We ran HSE06 on Cs2RbTl2Br7 (I4/mmm) and found that its computed band gap with spin-orbit coupling is 0.00 eV.
When K2LiBe2F7 (P-421m) is calculated with r2SCAN, the hole mass (in the ab plane) is 23 m_e and the hole mass (along c) is 7.0 m_e.
We ran r2SCAN on Sr3Pt7Au2 (R-3m) (remark: metallic, and in good metals electrons carry most of the heat) and found that its bulk over shear modulus is 2.64, its longitudinal sound speed is 3.83 km/s, its transverse sound speed is 1.92 km/s, its mean sound speed is 2.16 km/s, its Debye temperature is 238 K and its minimum lattice thermal conductivity is 0.58 W/(m K).
We ran HSE06 on BaEuH2Cl2 (Imma) and found that its largest spin moment on one atom is 6.864 μB and its energy of mixing from EuHCl and BaHCl in the P4/nmm structure is 14.31 meV/atom.
When Si2Te2I (P-1) is calculated with r2SCAN+rVV10, the nearest neighbours (Si–Si) is 2.34 Å, the nearest neighbours (Si–I) is 2.48 Å and the nearest neighbours (Si–Te) is 2.50 Å.
When Pb2PuCl8 (C2/m) is calculated with r2SCAN+rVV10, the net moment is 0.36 μB per atom.
We ran r2SCAN+U on VH2P3O10 (P21/c) and found that its volume is 11.7 Å³ per atom. In the lab, it shows a volume of 11.56 Å³/atom (diffraction).
When BaAl4Se7 (Pc) is calculated with r2SCAN+rVV10, the field gradient Vzz (Ba) is -3.93 ×10²¹ V/m², the field gradient's asymmetry (Ba) is 0.88, the quadrupole coupling size (Ba) is 22.5 MHz and the highest NQR line (Ba) is 12.6 MHz.
When Hf3S2Se3Te (P3m1) ((0001) in-plane biaxial strain of -2.4%) is calculated with HSE06+D3(BJ), the computed band gap is 0.00 eV.
We ran r2SCAN+rVV10 on a film of Ir(001) on Si3N4(10−10) (β-silicon nitride type) (remark: this method failed its lab check) and found that its work of separation is 3.07 J/m², its work of adhesion (at most twice the metal's surface energy) is 3.07 J/m² and its contact angle is 98 degrees.
We ran r2SCAN on LaSm2Co (Pnma) and found that its density is 7.38 g/cm³ and its states at Fermi level is 0.73 per eV per atom.
When MgZnSn (P63mc) is calculated with MS1, the density of states within about 0.2 eV of the Fermi level is 0.256 states/eV per atom.